Computed values

Y3La2Se4 (No. 71); r²SCAN+rVV10; resistivity times mean free path along worst axis 30.5 ×10⁻¹⁶ Ω m²; spin polarisation of current -26 %
Ca4GeSe5 (No. 79); r²SCAN + SOC; valence spin splitting 0.00 meV; conduction spin splitting 0.00 meV
M-TaYO4 (No. 15), uniaxial [100] strain of +2%; PBE0; calculated band gap 6.60 eV; vs measured: unstrained TaYO4 (C2/c): band gap 5.0 eV (transmittance)
Hf2CO2 (No. 11); r²SCAN+rVV10; formation energy -2.68 eV per atom
LiRb2PO4 (No. 36); DFT-HSE06; calculated band gap 6.35 eV
V4Cu3O12 (No. 204); r²SCAN+U; site moments (Cu) 0.58 μB; site moments (V) -0.42 μB; site moments (O) 0.12 μB
BaSb2Se4 (No. 14), native Se interstitial (Se_{i}); r²SCAN+rVV10 with HSE06 band edges (remark: further charges may be stable); zero phonon line (hole capture at charge -2) 0.85 eV; relaxation energy (hole capture at charge -2) 0.54 eV; mean phonon energy (hole capture at charge -2) 9 meV; lower bound on the Huang Rhys factor (hole capture at charge -2) 61.7; classical barrier to nonradiative capture (hole capture at charge -2) 0.05 eV
KPdPS4 (P42/mnm), (001) surface, ending in half a plane of K over S, from the bulk band edges; r²SCAN+rVV10; surface electron affinity 2.60 eV
C6H14Bi2I8N2O4S2 (P21); r²SCAN+rVV10; electron effective mass 2.70 electron masses
Ga3PtSr2 (No. 194); DFT-r2SCAN; wavelength (dip in reflectance) 530 nm; reflectance (dip in reflectance) 46 %
In6Se7 (No. 11); Boltzmann equation in r²SCAN; mean width of the phonons, as a share of their frequency, in r2SCAN at 300 K 9.0 %
layered NbLiO2, CB electrons; HSE06 + SOC; highest power factor over relaxation time (300 K) 19 ×10¹⁰ W/(m K² s); highest power factor over relaxation time (600 K) 44 ×10¹⁰ W/(m K² s); highest power factor over relaxation time (900 K) 66 ×10¹⁰ W/(m K² s)
RhCeAs (No. 62); RPBE; elastic constant C33 185 GPa; elastic constant C44 25.5 GPa; elastic constant C66 32.8 GPa
CuS (No. 15); PET-MAD-S 1.6 (machine-learned potential); shear modulus (Hill average) 21.13 GPa; Young's modulus (Hill average) 56.77 GPa; Poisson's ratio (Hill average) 0.343; longitudinal speed of sound in a polycrystal 4.260 km/s; transverse speed of sound in a polycrystal 2.082 km/s; elastic Debye temperature 274.7 K
NbCeCa2O6 (No. 7); r²SCAN+U; energy above hull 1 meV/atom; density 5.02 g/cm³
In2ZnSeS3 (No. 1), calculated at 300 K; r²SCAN+rVV10; lattice thermal conductivity within one 100 nm grain (a) 3.1 W/(m K); lattice thermal conductivity within one 100 nm grain (b) 3.0 W/(m K); lattice thermal conductivity within one 100 nm grain (c) 3.5 W/(m K)
ZnCaOTe (No. 186); DFT-r2SCAN; lowest optical phonon at the zone centre (negative if imaginary) 42.25 cm⁻¹
Tl2SeBr2Cl4 (No. 139); r²SCAN+rVV10; energy above hull 3 meV/atom; cohesive energy 2.51 eV/atom; density 5.31 g/cm³; formation energy with spin-orbit coupling -0.729 eV/atom
Al5RhNb (No. 123); DFT-r2SCAN; density of states within about 0.2 eV of the Fermi level 0.422 states/eV per atom; shear modulus (Hill average) 75.13 GPa; Young's modulus (Hill average) 190.6 GPa; elastic constant C11 235.1 GPa; elastic constant C12 75.00 GPa; elastic constant C13 89.56 GPa
Zn2Hf2SO5 (P1); DFT-r2SCAN; mean electronic relative permittivity 4.990; long-wavelength refractive index (mean over directions) 2.234
SrB2O4 (No. 14); DFT-r2SCAN; rms displacement along one axis at 298 K (Sr) 0.078 Å; rms displacement along one axis at 298 K (B) 0.066 Å; rms displacement along one axis at 298 K (O) 0.071 Å
CdCuK2SiAs3 (No. 6); DFT-r2SCAN; calculated Kane energy of the transition across the least direct gap 0.00 eV
Ag2PO3F (No. 15), p-type transport; HSE06 + SOC (remark: The holes are so heavy that they may hop rather than move in bands, which the calculation assumes); Seebeck coefficient at 900 K (doping 1e+18 per cm³) 804 μV/K; Seebeck coefficient at 900 K (doping 1e+19 per cm³) 606 μV/K; Seebeck coefficient at 900 K (doping 1e+20 per cm³) 407 μV/K; Seebeck coefficient at 900 K (doping 1e+21 per cm³) 204 μV/K
Pt3Ni (No. 44); DFT-r2SCAN; interband ε2 (3 eV) 13; interband ε2 (5 eV) 5.4